Computed values

We ran r2SCAN+U on NiV3O8 [P1] (T = 600 K) and found that its lattice thermal conductivity along the a axis within a single 100 nm grain is 2.7 W/(m K), its κL ∥ b (within one 100 nm grain) is 2.3 W/(m K) and its c-axis κph within one 100 nm crystallite is 2.2 W/(m K).
We ran r2SCAN on HoPtAs [P6_3/mmc] and found that its occupation n_5d per Ho atom is 2.1, its Ho 5d-band center vs. EF (occupied states) is -3.31 eV, its occupation n_5d per Pt atom is 8.9, its Pt 5d-band center vs. EF (occupied states) is -3.78 eV, its occupation n_4s per As atom is 1.5 and its As 4s-band center vs. EF (occupied states) is -12.05 eV.
When Ba2DyUO6 [I4/m] is calculated with r2SCAN+U, the nearest-neighbour bond length d(U–O) is 2.16 angstrom, the nearest-neighbour bond length d(Dy–O) is 2.25 angstrom and the nearest-neighbour bond length d(Ba–O) is 2.79 angstrom.
We ran r2SCAN+rVV10 on BiSnTe [P-3m1] and found that its net spin moment is 0.00 μB/atom.
We ran r2SCAN+rVV10 on RbCaSbCl6 [P312] and found that its m*_DOS (electrons) is 1.9 m_e, its 300 K effective density of conduction-band states NC is 6.7e+19 per cm³, its CB1–CB2 separation is 0.27 eV, its hole effective mass is 13 m_e, its density-of-states mass md* for holes is 14 m_e and its hole effective density of states (Nv) at 300 K is 1.3e+21 per cm³.
We ran r2SCAN on Ag5(PO4)Se [P4/nmm] and found that its E_f is -0.97 eV per atom.
When Ca5Cu2Ga [I4/mcm] is calculated with r2SCAN, the L* is 84, the color coordinate a* is -1, the colour coordinate b* is 2 and the chroma C* is 2.
We ran HSE06+SOC on In0.3125Al0.625Ga0.0625P/In0.125Al0.6875Ga0.1875As on GaAs(001) and found that its barrier height for electrons going from the first layer to the second layer is 0.232 eV, its barrier height for holes going from the first layer to the second layer is -0.461 eV, its calculated band gap of the first layer is 2.099 eV and its calculated band gap of the second layer is 1.870 eV.
When MgMn(SeO4)2 [I-4m2] is calculated with r2SCAN+U, the nearest-neighbour bond length d(Se–O) is 1.65 angstrom, the nearest-neighbour bond length d(Mg–O) is 2.19 angstrom and the nearest-neighbour bond length d(Mn–O) is 2.21 angstrom.
When Na3TeF [Pm-3m] (P = 6 GPa) is calculated with LDA (remark: without LO-TO splitting), the highest optical phonon frequency at Γ is 359 1/cm.
When BaSiF6 [R-3m] is calculated with r2SCAN, the cell volume per atom is 13.1 Å3/atom. As measured, it has a volume of 13.08 Å³/atom (diffraction).
When MoSi2-type Ti2Pd [I4/mmm] (+1.5% biaxial strain in the (110) plane) is calculated with vdW-DF3-opt2, the cell volume per atom is 16.0 Å3/atom. In the lab, unstrained Ti2Pd (I4/mmm) shows a volume of 16.00 Å³/atom (diffraction).
We ran HSE06 on MgSiAs2 [Pna2_1] and found that its calculated Eg (direct) is 2.30 eV. When MgSiAs2 (I-42d) is measured, the band gap is 1.83 eV.
We ran PBEsol on Sc2CuIn [P4/mmm] and found that its elastic modulus C13 is 70.85 GPa, its elastic modulus C33 is 113.8 GPa, its elastic modulus C44 is 61.03 GPa, its polarization-averaged intraband plasma energy is 3.770 eV, its intraband plasma energy for polarisation parallel to the basal plane is 3.934 eV and its free-carrier plasma energy in the c direction is 3.419 eV.
We ran r2SCAN on the (110) surface plane of MgCN2 [I-42d] (d_slab = 12.6 Å) (remark: doubtful: the cells may differ in a second way, such as a distortion that only some of them made, so their differences needn't come from the stated change) and found that its surface electron affinity is 1.96 eV.
We ran r2SCAN+rVV10 on Ti3AlN(100)/InGaSb2(001) [zincblende (100)] and found that its shortest film–substrate distance is 2.75 angstrom and its interfacial dipole shift is -0.45 eV.
We ran r2SCAN on Ca3Co3N5 [P-1] and found that its single-crystal elastic constant C11 is 201 GPa, its single-crystal elastic constant C12 is 86.2 GPa, its single-crystal elastic constant C13 is 70.5 GPa, its single-crystal elastic constant C22 is 175 GPa, its single-crystal elastic constant C23 is 87.4 GPa and its single-crystal elastic constant C33 is 190 GPa.
When Rb [Fm-3m] is calculated with r2SCAN, the single-crystal elastic constant C11 is 2.9 GPa, the single-crystal elastic constant C12 is 2.5 GPa and the single-crystal elastic constant C44 is 1.9 GPa.
We ran r2SCAN on Hf3CoCu2Al3 [P-62m] and found that its unscreened plasma energy of the conduction electrons is 3.00 eV, its smallest eigenvalue of the unscreened plasma frequency tensor is 2.59 eV, its energy of the lowest-lying plasmon is 16.34 eV, its plasmonic figure of merit −ε′/ε″ at 633 nm is 0.02, its fraction of incident sunlight absorbed by an opaque specimen is 45 % and its visible light transmittance of a 10 nm film is 24 %.
We ran SCAN+rVV10 on Ni3Zn3Ga [R-3m] and found that its DOS within ~0.4 eV of EF is 0.434 states/eV per atom.
When K2AmF6 [Immm] is calculated with r2SCAN, the main component Vzz of the EFG tensor at K is -0.93 ×10²¹ V/m², the ηQ(K) is 0.03, the magnitude of CQ(K) is 1.35 MHz and the highest K NQR frequency is 0.675 MHz.
We ran r2SCAN with HSE06 band edges on Mo on Al's site in wurtzite AlN [P63mc] and found that its (0/-) level relative to the valence band maximum is 4.44 eV and its (0/-) level's depth below the conduction band minimum is 1.16 eV.
We ran r2SCAN on Pd12Cu5Au [C2/m] and found that its Pd 4d projected DOS at the Fermi level (states/eV per Pd atom) is 1.30, its Cu 3d projected DOS at the Fermi level (states/eV per Cu atom) is 0.40 and its Au 5d projected DOS at the Fermi level (states/eV per Au atom) is 0.53.
We ran r2SCAN+rVV10 with HSE06 band edges on nitrogen on the selenium site (NSe) in BiAl2Se4 [P4/nnc] (in the growth regime where the defect forms most readily) (remark: further charges may be stable) and found that its formation energy (charge +1, Fermi level at VBM) is 2.33 eV and its formation energy (charge -1, Fermi level at VBM) is 3.65 eV.
When LiGaBr4 [P2_1/c] is calculated with r2SCAN+rVV10, the frequency of the highest phonon mode is 314 1/cm, the zone-center wavenumber νLO of the highest longitudinal mode is 313 1/cm, the ⟨ωph⟩ is 137 1/cm, the Debye characteristic temperature from the first moment of the phonon spectrum is 263 K, the largest gap in the phonon spectrum is 36 1/cm and the zero-point energy (ZPE) is 25.5 meV/atom.
We ran r2SCAN on ScTi2Se4 [C2/m] and found that its Pugh's ductility index (B/G) is 1.61, its longitudinal acoustic velocity is 4.92 km s⁻¹, its vt is 2.87 km s⁻¹, its mean acoustic wave velocity is 3.18 km s⁻¹, its Debye temperature θD is 341 K and its κph,min is 0.77 W/(m K).
When the (110) surface plane of ordered In0.5Al0.5P [I-42d] (P-terminated, with InAl beneath) is calculated with r2SCAN, the surface energy γ is 0.87 J m⁻².
When Sc3Bi2Te [C2/m] is calculated with r2SCAN+rVV10, the L* is 70, the color coordinate a* is 0.00, the colour coordinate b* is -2 and the chroma C* is 2.
We ran r2SCAN on U3Rh4Sn13 [Pm-3n] and found that its net spin moment is 0.00 μB/atom.
We ran HSE06+BSE on Mg2PN3 [Cmc2_1] (uniaxial ε_[001] = +1%, ε⊥ = 0) and found that its binding energy of the lowest zero-momentum exciton is 0.562 eV and its index of refraction at 589 nm (excitons included) is 2.096.
We ran r2SCAN+rVV10 on the interface between Pt(001) and TeO2(101) and found that its interface spacing is 2.03 angstrom.
When MnGe2O6 [C2/c] is calculated with r2SCAN+U, the shear modulus G is 62.8 GPa, the modulus of elasticity is 159 GPa, the lateral contraction ratio ν is 0.27, the density is 4.58 g/cm^3, the K is 113 GPa and the AU is 0.29.